DFT results

We ran PET-OMAD-S (machine-learned potential) on O3-CoLiO2 ((0001) plane strained biaxially by -0.75%) and found that its mean atomic volume is 7.8 Å³ per atom. As measured, unstrained CoLiO2 (R-3m) has a volume of 8.04 Å³/atom (298 K, diffraction).

When BaNi12B6 (space group R-3m) is calculated with r²SCAN, the magnetic moment per atom is 0.00 μB per atom.

We ran PBEsol on epsilon-ZrH2 (space group I4/mmm) (at 8 GPa) and found that its basal-plane resistivity scaling figure of merit (ρ0λ) is 19.69 10⁻¹⁶ Ω m² and its bulk resistivity × MFP, c direction is 18.11 10⁻¹⁶ Ω m².

We ran r²SCAN on alpha-LiAlO2 (space group R-3m) (+1.6% biaxial strain in the (11-20) plane) and found that its mean atomic volume is 8.2 Å³ per atom. As measured, unstrained LiAlO2 (P41212) has a volume of 10.43 Å³/atom (345 K, diffraction).